Computed values

HfVAlC (space group P-6m2), P3m1 order with 0% unlike pairs by LDA (VWN) (remark: doubtful: it includes the strain energy of another functional's geometry) -> energy relative to the P3̄m1 ordering with 0% unlike pairs 6.591 meV/atom
orthorhombic SrSnSiS₄ (space group Ama2, no. 40) by r2SCAN+rVV10 -> magnetic moment 0.00 μ_B/atom
cubic Fe₇Al (space group Im3̄m, no. 229), double counting: fixed, kelvin: 1200 by PBEsol+DMFT at 1200 K with a fixed double counting -> magnetic-ion share of the DMFT DOS at the gap edge where that share is smaller (0 if gapless or if a wide band sets the gap) 0.0 %
Mg3Al2B2 (space group P-6m2) by r²SCAN -> volume 15.1 Å3/atom
Mn2Co3Ge (space group P63/mmc) by PBE -> maximum on-site magnetic moment 3.28 μ_B, μ_0M_s 0.00 T, magnitude of the spin polarization at the Fermi level 0.0 %, energy gain of the FM state over the most stable alternative spin configuration -23 meV per magnetic atom
rhombohedral YBiBr₆ (space group R3, no. 146) by PBE -> calculated density 3.81 g/cc, energy relative to competing phases -2 meV/atom, cohesive energy (E_coh) 3.23 eV atom⁻¹
tetragonal BaO₂ (space group I4/mmm, no. 139), at 2.5 GPa by PBEsol (remark: without LO-TO splitting) -> maximum zone-center phonon frequency (no LO-TO splitting) 928 1/cm; vs expt.: BaO2 (I4/mmm) at ambient pressure: highest zone-centre phonon 843 cm⁻¹ (powder, Raman)
Li4NbO2F3 (space group P63/mmc) by r2SCAN+rVV10 -> calculated density 4.05 g/cc, energy relative to competing phases 5 meV/atom, cohesive energy (E_coh) 5.14 eV atom⁻¹
CaICl (space group P-3m1) by HSE06 -> theoretical E_g (direct) 5.16 eV
tetragonal NiCuAl₂ (space group P4/mmm, no. 123) by PBEsol -> unit-cell parameter a 2.886 Å, unit-cell edge length c 5.890 Å, calculated density 5.963 g/cc, mean nearest-neighbour distance 2.498 Å
Si5GeN8 (space group I-4) by PBEsol -> ε_s 9.8
orthorhombic BiMnO₃ (space group Pna2₁, no. 33) by r²SCAN -> volume 12.2 Å3/atom
triclinic NiCoV₂O₆ (space group P1, no. 1) by r2SCAN+rVV10 -> maximum on-site magnetic moment 2.46 μ_B, μ_0M_s 0.36 T, energy gain of the FM state over the most stable alternative spin configuration 23.6 meV per magnetic atom
orthorhombic CaRhP (space group Pnma, no. 62) by r²SCAN -> net transport spin polarization along the majority-spin direction 0.0 %
monoclinic S₁₈Cl₂ (space group C2, no. 5) by r2SCAN+D4 -> theoretical band gap 2.13 eV
monoclinic CuPt₂S₄ (space group P2/m, no. 10) by r²SCAN -> enthalpy of formation -0.44 eV atom⁻¹